Compound  Space group  System  Method  Remark  Result  measured
Nb2Ag  Cmmm  -  LDA  -  density of states within about 0.2 eV of the Fermi energy 0.912 states/eV per atom  -
BaIn2Bi  P4/mmm  -  r²SCAN+rVV10  -  barium 5p occupation number per atom 5.9; band center ε_5p − EF of occupied Ba states -13.61 eV; indium 5s occupation number per atom 1.6; band center ε_5s − EF of occupied In states -4.84 eV; indium 5p occupation number per atom 1.9; bismuth 6s occupation number per atom 1.8  -
Ti4AlSb2  I4/mcm  -  r²SCAN  -  average volume per atom 19.5 Å3/atom  -
amorphous B50C50 at 2.099 g/cm³  -  -  r²SCAN+rVV10  a learned potential made the glass  κ_min (Cahill-Pohl, 300 K) 1.8 W/(m K); Cahill-Pohl lower limit to the thermal conductivity at high T 3.2 W/(m K); compressional wave velocity 11.7 km s⁻¹; transverse speed of sound 6.61 km s⁻¹  -
CuAlTeS  Cc  Te_S center  r²SCAN with HSE06 band edges  -  (0/-2) defect level above the top of the valence band 2.43 eV; (0/-2) defect level below the bottom of the conduction band 0.05 eV  -
Ba2Ag2ZnO2Se2  Cmce  -  r²SCAN  -  bandgap pressure coefficient αP 31.7 meV/GPa; calculated change in band gap per unit volumetric strain -1.75 eV; calculated direct-gap volume deformation potential aV -1.75 eV; bulk modulus of elasticity 55.4 GPa  -
Eu2SiS4  P21/m  151Eu Mössbauer spectrum  r²SCAN  -  mean isomer shift δ with respect to EuF3 -13.4 mm/s  -
cuprite Cu2O  -  nearest-neighbor Na_Cu–V_O pair  HSE  -  complex binding energy for Fermi level at the valence band maximum (isolated defects minus complex) -0.34 eV; complex binding energy for Fermi level in the middle of the gap (isolated defects minus complex) -0.34 eV; complex binding energy for Fermi level at the conduction band minimum (isolated defects minus complex) -0.34 eV; complex binding energy for neutral pair from neutral constituents (isolated defects minus complex) -0.34 eV  -
ZrW2 (110) [Fd-3m] on top of Si3Ge (112) [P-4m2] [diamond structure (110)]  -  -  r²SCAN+rVV10  -  minimum interfacial distance 2.40 angstrom; interfacial dipole -0.90 eV  -
In2GaAuO6  P-1  -  GGA-PBEsol  -  incompressibility 169 GPa  -
Co4Pd4SnGe3  Amm2  double counting: fixed, bands: pbesol, kelvin: 600  PBEsol+DMFT at 600 K with a fixed double counting, paramagnetic  -  DMFT bandgap Eg in the PM phase 0.0 eV; effective mass enhancement from dynamical mean-field theory 2.31; Sommerfeld coefficient γ per formula unit from DMFT 89.0 mJ/(mol K²); largest long-lived local moment of the paramagnet along a single axis from dynamical mean-field theory 0.74 μ_B; max. local √⟨m_z²⟩ (DMFT) 1.54 μ_B  -
Zr2Cu2P3  P-1  As_P center (next to 4 Cu and 3 Zr), 1-in-12 replacement  GGA-PBEsol  -  density of states within about 0.4 eV of the Fermi energy 0.372 states/eV per atom  -
antiperovskite Sr3SnO  Pm-3m  -  r²SCAN+rVV10  -  interband ε2 at 3 eV 11; interband ε2 at 5 eV 5.8  -
VTi2Si2C5  P3m1  -  r²SCAN  -  density of states within about 0.2 eV of the Fermi energy 0.370 states/eV per atom; spin polarisation in the vicinity of the Fermi level 57.75 %; G_Hill 72.70 GPa; VRH-averaged elastic modulus E 193.5 GPa; elastic stiffness c11 340.3 GPa; elastic stiffness c12 125.8 GPa  -
Zn2BeO3  Imm2  Al_Be center, in the growth environment that most promotes this defect  r²SCAN with HSE06 band edges  further charges may be stable  formation energy with the Fermi level at midgap -0.81 eV  -
KAgSe  Cmcm  -  PET-OMat-S (machine-learned potential)  -  average volume per atom 31.1 Å3/atom  KAgSe (P4/nmm): volume 25.84 Å³/atom (diffraction)
ZrSnSe3S  Pmn21  -  r²SCAN+rVV10  -  mean Zr Bader volume 13.2 Å³; mean Sn Bader volume 16.5 Å³; mean Se Bader volume 31.6 Å³; mean S Bader volume 29.9 Å³  -
a-TeO2  -  Li_i center, site-averaged  HSE  this method failed its lab check; a learned potential made the glass; the carrier often lies away from the defect  (+1/0) defect level above the top of the valence band 2.91 eV; (+1/0) defect level below the bottom of the conduction band 1.01 eV  -
RbPuO4  P21/c  -  r²SCAN  -  formation energy -2.41 eV/atom  -
Al2Te5  I4/m  -  HSE06 + spin-orbit coupling  -  Seebeck coefficient S of the undoped material at 900 K 49 μV K⁻¹  -
Mo2C in contact with AlN (10-10)  -  -  r²SCAN with HSE06 band edges  this method failed its lab check  Ec − EF at the interface 2.71 eV; EF − Ev at the interface 2.90 eV  -
CuSO4  P-42c  -  GGA-PBEsol  -  density of states within about 0.4 eV of the Fermi energy 0.497 states/eV per atom; spin polarisation in the vicinity of the Fermi level -53.58 %; maximum local spin moment 0.583 μ_B  CuSO4 (Pnma): ordered moment 1 μB (for Cu, roughly, by neutron diffraction)
CoNiP6  C2/m  spin-orbit: if heavy  r²SCAN with the coupling to phonons  -  r2SCAN electronic specific heat coefficient γ, including any spin-orbit correction 14.47 mJ/(mol K²)  -
InGaO3 II  -  -  revTPSS  -  formation energy -1.76 eV/atom  -
ZrCu2Ga  Fm-3m  -  LDA  -  min. optical phonon freq. at Γ (imag. as negative) 144.0 cm-1  -
C7H5N5O3  Pnma  -  r²SCAN + spin-orbit coupling  -  spin-splitting energy ΔE (VB) 0.00 meV; VB spin-splitting coefficient α 0.00 eV Å; spin splitting of the conduction band 0.00 meV; spin-splitting parameter α of the conduction band 0.00 eV Å  -
LiZnInAsP  P3m1  -  r²SCAN  -  formation energy -0.49 eV/atom  -
ScPdPt  Cmcm  -  r²SCAN  -  Vzz at the Sc nucleus -2.05 ×10²¹ V/m²; quadrupole asymmetry parameter for scandium 0.37; Sc quadrupolar coupling constant CQ (absolute value) 10.9 MHz; highest nuclear quadrupole resonance frequency of scandium 2.30 MHz; Vzz at the Pd nucleus 7.10 ×10²¹ V/m²; quadrupole asymmetry parameter for palladium 0.54  -
La4Pd2In5  P2/m  -  r²SCAN  -  Vzz at the Pd nucleus 14.5 ×10²¹ V/m²; quadrupole asymmetry parameter for palladium 0.38; Pd quadrupolar coupling constant CQ (absolute value) 232 MHz; highest nuclear quadrupole resonance frequency of palladium 67.7 MHz  -
Zr4PTe5  C2/m  -  r²SCAN+rVV10  -  G-modulus 39.9 GPa; elastic modulus 97.6 GPa; Poisson's ratio 0.22; crystallographic density Dx 6.46 g/cm3; bulk modulus of elasticity 58.6 GPa; universal elastic anisotropy index 0.35  -
Sr5Ca  Pmmn  -  r²SCAN  -  Sr 4d partial density of states at the Fermi level per eV per Sr atom 0.69; Ca 3d partial density of states at the Fermi level per eV per Ca atom 0.43  -
SrGaP  P3m1  -  r²SCAN  -  crystallographic density Dx 4.266 g/cm3; mean nearest-neighbor separation 2.707 angstrom; cell parameter a 4.031 angstrom; c-axis lattice parameter 5.210 angstrom; ⟨d⟩ from the P site to its 3 NNs 2.535 angstrom  -